Computed values

When ZrW2O8 in P213 is calculated with B3LYP, the calculated band gap is 5.49 eV. In experiments on it, the band gap is 4.0 eV. When orthorhombic Ta-Rh compound Ta5Rh in Cmmm, no. 65 is calculated with HSE03, the calculated band gap is 0.00 eV. We ran r²SCAN on monoclinic magnesium niobium sulfide (Mg3Nb2S8) in C2/m, no. 12 and found that its calculated band gap is 1.96 eV. We ran HSE06 on monoclinic potassium thulium yttrium oxide (K2TmYO4) in P2/m, no. 10 (remark: 4f levels left out) and found that its calculated band gap is 5.63 eV. When Ta4MoIr5 in P4/mmm is calculated with r²SCAN, the calculated band gap is 0.00 eV. When triclinic cadmium lead gallium oxide (CdPb3Ga4O10) in P1, no. 1 is calculated with GW (G₀W₀@r2SCAN), the calculated band gap is 3.73 eV. When CsRbIn2I8 in R-3 is calculated with HSE06, the calculated band gap is 3.46 eV. We ran HSE06 on trigonal barium iron platinum oxide (Ba3Fe2PtO9) in P-3m1, no. 164 and found that its calculated band gap is 0.00 eV. We ran HSE06 on YGe2 in P6/mmm and found that its calculated band gap is 0.00 eV. In experiments on YGe2 (Cc (tetragonal), I41/amd), the band gap is 0 eV (a metal, no gap). When orthorhombic PtGe3Ni2Si3 in Amm2, no. 38 (at 8 GPa) is calculated with GGA-PBEsol, the calculated band gap is 0.00 eV. When orthorhombic CN in Pnnm, no. 58 (at 4 GPa) is calculated with LDA, the calculated band gap is 3.98 eV. When orthorhombic zirconium palladium antimonide (ZrPdSb) in Pnma, no. 62 is calculated with MS-PBEl, the calculated band gap is 0.00 eV. We ran HSE06 on orthorhombic CaYCuTe2S in Cmcm, no. 63 and found that its calculated band gap is 1.18 eV. We ran HSE06 on tetragonal CuGeAs2 in I-42d, no. 122 and found that its calculated band gap is 0.00 eV. We ran r²SCAN on tetragonal Y-Mg-Ni compound YMg4Ni2 in P4_2/mnm, no. 136 and found that its calculated band gap is 0.00 eV. We ran HLE17 on tetragonal Sr2AlNbO6 (strontium aluminum niobate) in P4/mmm, no. 123 and found that its calculated band gap is 0.69 eV.